- Ba2MgBiSb (space group Cmc21): r²SCAN+rVV10 C_V at 50 K 69.0 J/(mol K), C_V at 100 K 102.0 J/(mol K), C_V at 200 K 118.0 J/(mol K), C_V at 298 K 121.5 J/(mol K), C_V at 600 K 124.0 J/(mol K), C_V at 1000 K 124.5 J/(mol K)
- tetragonal Ag2MgGaSe4 (space group I-4): r²SCAN+rVV10 E above hull 90 meV atom⁻¹, energy of cohesion 3.31 eV atom⁻¹, N(E_F) 0.83 per eV per atom, Sommerfeld parameter γ from the bare DOS at E_F 15.60 mJ/(mol K²), density 5.15 g/cc
- a-S-As (40 at.% As, balance S): r²SCAN+rVV10 (remark: a learned potential made the glass) phonon contribution to the entropy at room temperature 4.11 k_B per atom, ZPVE 37.2 meV atom⁻¹
- rhombohedral MoB3 (space group R-3m): r2SCAN C_V at 50 K 2.4 J/(mol K), C_V at 100 K 13.2 J/(mol K), C_V at 200 K 38.4 J/(mol K), C_V at 298 K 58.0 J/(mol K), C_V at 600 K 84.8 J/(mol K), C_V at 1000 K 93.6 J/(mol K)
- orthorhombic Gd3Ni (space group Pnma): r2SCAN E above hull 6 meV atom⁻¹, energy of cohesion 4.34 eV atom⁻¹, N(E_F) 1.01 per eV per atom, Sommerfeld parameter γ from the bare DOS at E_F 9.56 mJ/(mol K²), density 8.07 g/cc
- M-YTaO4 (space group C2/c): r2SCAN orientation-averaged linear thermal expansion coefficient α_L(300 K) 7.159 ×10⁻⁶ K⁻¹, average Grüneisen parameter at room temperature 1.360, isobaric heat capacity at room temperature 114.24 J/(mol K), entropy at 298.15 K 113.70 J/(mol K) [experiment: linear thermal expansion coefficient 10 10⁻⁶/K (polycrystal, 298 to 1673 K, push-rod dilatometry); YTaO4 (M' monoclinic, P2/c): standard entropy 115.6 J/(mol K) (powder, 298 K, cryogenic heat capacity measurements)]
- orthorhombic LaRuSi2 (space group Cmcm): PBEsol+DMFT electronic specific heat coefficient 4.504 mJ/(mol K²)
- cubic SrCu3Pd4O12 (space group Im-3): r²SCAN+U E above hull 10 meV atom⁻¹, N(E_F) 0.13 per eV per atom, Sommerfeld parameter γ from the bare DOS at E_F 6.0 mJ/(mol K²), density 7.06 g/cc
- tetragonal VGeAs (space group I4mm): PBEsol+DMFT electronic specific heat coefficient 5.685 mJ/(mol K²)
- tetragonal Sc2ZrSnB (space group P4/mmm): r2SCAN E above hull 76 meV atom⁻¹, energy of cohesion 5.29 eV atom⁻¹, N(E_F) 0.42 per eV per atom, Sommerfeld parameter γ from the bare DOS at E_F 4.90 mJ/(mol K²), density 5.18 g/cc, DFT+SOC formation energy -0.648 eV atom⁻¹
- orthorhombic Sn2SeS (space group Pmn21): r²SCAN+rVV10 C_V at 50 K 44.4 J/(mol K), C_V at 100 K 74.0 J/(mol K), C_V at 200 K 91.6 J/(mol K), C_V at 298 K 96.0 J/(mol K), C_V at 600 K 98.8 J/(mol K), C_V at 1000 K 99.6 J/(mol K)
- hexagonal CrIr3 (space group P63/mmc), +1.5% uniaxial strain parallel to [0001]: PBEsol+DMFT electronic specific heat coefficient 11.292 mJ/(mol K²)
- tetragonal Nb2VAu2 (space group I4/mmm): r2SCAN E above hull 30 meV atom⁻¹, energy of cohesion 5.02 eV atom⁻¹, N(E_F) 0.77 per eV per atom, Sommerfeld parameter γ from the bare DOS at E_F 9.10 mJ/(mol K²), density 12.48 g/cc, DFT+SOC formation energy -0.164 eV atom⁻¹
- monoclinic Ti4GaCuZn6 (space group P2/m), m/n superlattice, m = 1, n = 1: PBEsol+DMFT electronic specific heat coefficient 74.11 mJ/(mol K²)
- hexagonal LaMgNi8B2 (space group P6/mmm): r2SCAN E above hull 0.0 meV atom⁻¹, energy of cohesion 4.94 eV atom⁻¹, N(E_F) 0.27 per eV per atom, Sommerfeld parameter γ from the bare DOS at E_F 7.6 mJ/(mol K²), density 7.50 g/cc
- Ag-alloyed CuSn (Ag site fraction 5/10 on the Cu sublattice): r2SCAN volume change vs. the unreacted elements -0.459 %, heat of formation -0.0110 eV/atom, energy with respect to the most stable combination of other phases 0.020 eV/atom
- tetragonal Cs2AgNiCl6 (space group I4/mmm): r²SCAN+U+rVV10 E above hull 48 meV atom⁻¹, N(E_F) 0.06 per eV per atom, Sommerfeld parameter γ from the bare DOS at E_F 1.5 mJ/(mol K²), density 4.19 g/cc
- rhombohedral Sr6ScCr(BO3)6 (space group R-3): r²SCAN+U phonon entropy S_ph(50 K) 32 J/(mol K), phonon entropy S_ph(100 K) 138 J/(mol K), phonon entropy S_ph(200 K) 371 J/(mol K), phonon entropy S_ph(298 K) 563 J/(mol K), phonon entropy S_ph(600 K) 995 J/(mol K), phonon entropy S_ph(1000 K) 1363 J/(mol K)
- tetragonal WMo2Cr (space group P4/mmm): r2SCAN entropy at 298.15 K 114.36 J/(mol K)
- a-Se0.65As0.35: r²SCAN+rVV10 (remark: a learned potential made the glass) phonon contribution to the entropy at room temperature 5.08 k_B per atom, ZPVE 25.8 meV atom⁻¹
- trigonal Nb3Fe5Co3Al (space group P3m1): r2SCAN E above hull 118 meV atom⁻¹, energy of cohesion 5.13 eV atom⁻¹, N(E_F) 0.95 per eV per atom, Sommerfeld parameter γ from the bare DOS at E_F 26.8 mJ/(mol K²), density 8.05 g/cc
- orthorhombic LaAu4Ge2 (space group Cmmm): r2SCAN E above hull 13 meV atom⁻¹, energy of cohesion 4.09 eV atom⁻¹, N(E_F) 0.29 per eV per atom, Sommerfeld parameter γ from the bare DOS at E_F 4.83 mJ/(mol K²), density 12.67 g/cc, DFT+SOC formation energy -0.465 eV atom⁻¹
- tetragonal YGaSi (space group I41md): r2SCAN E above hull 7 meV atom⁻¹, energy of cohesion 4.60 eV atom⁻¹, N(E_F) 0.15 per eV per atom, Sommerfeld parameter γ from the bare DOS at E_F 1.08 mJ/(mol K²), density 5.25 g/cc
- cubic LiRuPdIn (space group F-43m): PBEsol+DMFT electronic specific heat coefficient 11.188 mJ/(mol K²)
- YZrTiN3 (space group P3m1): r²SCAN, harmonic, at constant volume r2SCAN harmonic phonon heat capacity at 298 K 117.6 J/(mol K)
- monoclinic SrMo2O2(P2O7)2 (space group P21/c): r²SCAN+U C_V at 50 K 60 J/(mol K), C_V at 100 K 156 J/(mol K), C_V at 200 K 290 J/(mol K), C_V at 298 K 373 J/(mol K), C_V at 600 K 492 J/(mol K), C_V at 1000 K 540 J/(mol K)
- IrCo3Ni2 (space group P3m1): PBEsol+DMFT electronic specific heat coefficient 84.30 mJ/(mol K²)
- tetragonal CaNi5Ge3 (space group P4/mbm): r2SCAN E above hull 0.0 meV atom⁻¹, energy of cohesion 4.53 eV atom⁻¹, N(E_F) 0.41 per eV per atom, Sommerfeld parameter γ from the bare DOS at E_F 8.73 mJ/(mol K²), density 7.28 g/cc
- MgFeRh2 (space group P4/mmm): r2SCAN E above hull 0.0 meV atom⁻¹, energy of cohesion 4.72 eV atom⁻¹, N(E_F) 0.29 per eV per atom, Sommerfeld parameter γ from the bare DOS at E_F 2.76 mJ/(mol K²), density 8.45 g/cc
- tetragonal LaIn2Ge (space group P4mm): r2SCAN E above hull 8 meV atom⁻¹, energy of cohesion 3.73 eV atom⁻¹, N(E_F) 0.31 per eV per atom, Sommerfeld parameter γ from the bare DOS at E_F 2.88 mJ/(mol K²), density 6.98 g/cc
- cubic Mg8InSn4 (space group Pm-3m): r2SCAN E above hull 79 meV atom⁻¹, energy of cohesion 2.40 eV atom⁻¹, N(E_F) 0.28 per eV per atom, Sommerfeld parameter γ from the bare DOS at E_F 8.6 mJ/(mol K²), density 3.96 g/cc, DFT+SOC formation energy -0.162 eV atom⁻¹
- TaSe2 (space group C2/m): r²SCAN+rVV10 E above hull 20 meV atom⁻¹, energy of cohesion 5.50 eV atom⁻¹, N(E_F) 0.40 per eV per atom, Sommerfeld parameter γ from the bare DOS at E_F 2.85 mJ/(mol K²), density 8.50 g/cc, DFT+SOC formation energy -0.916 eV atom⁻¹ [experiment: TaSe2 (2H, P63/mmc): density 8.66 g/cm³; TaSe2 (P63/mmc): Sommerfeld coefficient 4.5 mJ/(mol K²) (with the Fermi surface partly gapped by charge-density waves, from the heat capacity)]